Calculated properties

VMoS3 [P21/m]; r²SCAN; net moment: 0.0 μB per atom
BaSrTiO4 [I4mm]; r2SCAN+rVV10; net moment: 0.0 μB per atom
MgCd(SeCN)4 [P-1]; r²SCAN; net moment: 0.0 μB per atom
SrLa2Fe2O7 [P42/mnm]; r2SCAN+U; net moment: 0.0 μB per atom
RbZnIn2P3 [P3m1]; r²SCAN; net moment: 0.0 μB per atom
NbCuZn6 [Fm-3m]; r²SCAN; net moment: 0.0 μB per atom
YAgTe2 [Fd-3m]; r2SCAN+rVV10; net moment: 0.0 μB per atom
NaFeO2 [P63/mmc]; r2SCAN+U; net moment: 0.0 μB per atom [lab value: NaFeO2 (R-3m): saturation moment per atom 1.25 μB (in a saturating field, pulsed-field magnetization to 25 T)]
CaScIr4B4 [F222]; r²SCAN; net moment: 0.0 μB per atom
LiBa3 [Pm-3m]; r²SCAN; net moment: 0.1 μB per atom
CaBeF4 [I41/a]; r²SCAN; net moment: 0.0 μB per atom
SmMg2Cu [Cmcm]; r²SCAN (remark: 4f moments left out); net moment: 0.0 μB per atom
OsSbTe [P21/c]; PBE; net moment: 0.0 μB per atom
ScCo2C2 [I4/mmm]; r²SCAN; net moment: 0.0 μB per atom
Hf2Ta2O9 [P-1]; PBE; net moment: 0.0 μB per atom
ZrCo2B2 [I4/mmm]; r²SCAN; net moment: 0.0 μB per atom